crystal  space group  measured  functional  result
BaSrAsBr  #160  -  r2SCAN+rVV10  average Bader charge of Ba 1.35 e; average Bader charge of Sr 1.46 e; average Bader charge of As -1.94 e; average Bader charge of Br -0.87 e
DyTiGe3  P63/mmc  -  r²SCAN  ΔE$_{f}$ -0.6 eV atom⁻¹
PdZr$_{2}$Te$_{4}$  #12  -  r2SCAN+rVV10  volume-normalized absorption cross section of a small nanosphere in water (400–700 nm) 15 μm²/μm³; volume-normalized absorption cross section of a small nanosphere in water (700–1350 nm) 7.7 μm²/μm³
AgCuIn  I4mm  -  PET-OMAD-S (machine-learned potential)  frequency of the lowest Γ-point optical mode (negative values denote imaginary frequencies) 111.6 cm⁻¹
Ba2RhIrSi2  P-4m2  -  r2SCAN+rVV10  monolayer thickness t (top to bottom atomic plane) 5.67 Å; layer strain upon isolation from the bulk 0.0 %; d$_{interlayer}$ (bulk) 9.81 Å; min. interlayer contact length 4.98 Å
sodium disulfide (NaS)  #160  NaS (R-3m): volume 26.23 Å³/atom (diffraction)  vdW-DF2  V/N 23 A^3/atom
rock-salt ytterbium monosulfide  #225  -  r²SCAN  number of 5d electrons per ytterbium atom in filled states 1.7; number of 4f electrons per ytterbium atom in filled states 13.8; normalized first moment of the occupied Yb 4f projected density of states about E$_{F}$ -0.26 eV; number of 3p electrons per sulfur atom in filled states 4.6; normalized first moment of the occupied S 3p projected density of states about E$_{F}$ -4.56 eV
chalcopyrite zinc tin nitride  -  -  r²SCAN  per cent change in a-axis length for a unit-cell volume change of 1 per cent 0.37; % change in c per 1% change in cell volume 0.27